First-principles data

[r²SCAN] GaAlNAs (space group P-4m2, no. 115): density of states within about 0.2 eV of the Fermi level = 0.105 states/eV per atom
[r2SCAN+rVV10 with HSE06 band edges] Os(0001) on Sr-ended SrHfO3(101) (orthorhombic perovskite structure): electron barrier = 3.35 eV
[r2SCAN+rVV10] TeO3(12-32) (R-3c) with an YSi2(10-10) (P6/mmm) overlayer: shortest distance across = 1.61 Å, interface dipole = -1.95 eV
[r2SCAN + SOC] C28H28N2O8 (space group P-1, no. 2): valence spin splitting = 0.00 meV, valence spin splitting coefficient α = 0.00 eV Å, conduction spin splitting = 0.00 meV, conduction spin splitting coefficient α = 0.00 eV Å
[SevenNet-0 (machine-learned potential)] TaMoW2 (space group P2/m, no. 10): shear modulus (Hill average) = 44.14 GPa, Young's modulus (Hill average) = 125.4 GPa, Poisson's ratio (Hill average) = 0.420, longitudinal speed of sound in a polycrystal = 4.460 km/s, transverse speed of sound in a polycrystal = 1.655 km/s, elastic Debye temperature = 219.2 K
[HSE06] K2TaF8 (space group P-1): calculated band gap = 4.38 eV
[PBEsol] ThNiAl (space group P-62m, no. 189), (10-10) slab, slab thickness = 18.0 Å: surface energy = 1.69 J/m²
[rev-vdW-DF2] YSnGe (space group Cmcm, no. 63): volume = 23.6 Å³ per atom
[PBE+D3] stibnite antimony trisulfide (space group Pnma, no. 62): bulk modulus = 34 GPa [measured: bulk modulus 27.2 GPa (300 K, synchrotron powder XRD)]
[r2SCAN+rVV10 with HSE06 band edges] Cd2ZnTe3 (space group Cc, no. 9), Al replacing Zn, in the growth environment that most promotes this defect: formation energy with Fermi level in mid gap = -0.07 eV
[r2SCAN+rVV10 with HSE06 band edges] TlErS2(0001) (R-3m) covered by RbTmO2(0001) (R-3m) (remark: 4f levels left out): valence offset (film less substrate) = 1.01 eV, conduction offset (film less substrate) = 4.31 eV
[r2SCAN+rVV10] Re2SeTe3 (space group P-1, no. 2): calculated widest gap near the Fermi level = 0.567 eV, calculated gap between filled and empty levels = 0.567 eV
[r²SCAN] Nb4Ga2N (space group Pbam, no. 55): volume = 15.7 Å³ per atom
[r²SCAN] gallium niobate (GaNbO4) (space group I4_1md, no. 109): switching barrier upper bound = 177 meV/atom, polar well depth upper bound = 70.7 meV/atom, ideal switching field upper bound = 81.4 MV/cm, non-polar reference's energy above the crystal = 70.7 meV/atom
[PBEsol] Co5As (space group Cmmm, no. 65): lowest optical phonon at the zone centre (negative if imaginary) = 115.0 cm⁻¹
[r²SCAN] PbBiVO5 (space group C2/m, no. 12): field gradient Vzz (Pb) = -19.6 ×10²¹ V/m², field gradient's asymmetry (Pb) = 0.02, field gradient Vzz (Bi) = -59.0 ×10²¹ V/m², field gradient's asymmetry (Bi) = 0.36, quadrupole coupling size (Bi) = 602 MHz, highest NQR line (Bi) = 99.2 MHz
[r2SCAN+rVV10] CsAg2Cl3 (space group Immm, no. 71): energy above hull = 7 meV/atom, cohesive energy = 3.07 eV/atom, density = 4.58 g/cm³
[PBEsol] Cs2AgAs (space group Cmcm, no. 63), (001) biaxial strain, ε = +1.5%: energy relative to the unstrained cell = 1.601 meV/atom, mean in-plane stress, positive in tension = 0.474 GPa
[PBEsol] ScNbW4 (space group F-43m): lowest optical phonon at the zone centre (negative if imaginary) = 127.8 cm⁻¹, electron-phonon coupling constant λ = 0.200, electrons' mean free path at 300 K = 16.82 nm
[PBE0] m-hafnium oxide, interstitial F complexed with C replacing O (remark: C_O–F_i(+1) can rearrange into a lower defect; C_O–F_i can rearrange into a lower defect): metastable transition level above valence band (+2/+1) = 3.23 eV
[r2SCAN + SOC] Nb2PdS5 (space group C2/m, no. 12) (remark: The undoped crystal's own electrons and holes change the coefficient by 10 μV/K or more up to 10²¹ per cm³ at 300 K, up to 10²¹ at 600 K and up to 10²¹ at 900 K, and the second set's often at heavier doping and lower temperature too. Those values, of which some even have their sign reversed, hang on the overlap, and on giving electrons and holes the same relaxation time. r2SCAN can close a real gap. HSE06 gives these bands no gap): undoped Seebeck coefficient (best conducting, 300 K) = -13 μV/K, undoped Seebeck coefficient (best conducting, 600 K) = -38 μV/K, undoped Seebeck coefficient (best conducting, 900 K) = -49 μV/K, undoped Seebeck coefficient (second, 300 K) = 32 μV/K, undoped Seebeck coefficient (second, 600 K) = 17 μV/K, undoped Seebeck coefficient (second, 900 K) = 1 μV/K
[r²SCAN] Hf2Cu3 (space group I4/mmm, no. 139): net magnetic moment = 0.00 μB per atom
[WC] InAlPAs (space group Pmn2_1, no. 31), (100) slab, slab thickness = 10.2 Å: surface ionization energy = 5.35 eV
[r²SCAN] Ba12Ga7O (space group R-3, no. 148): density = 4.57 g/cm³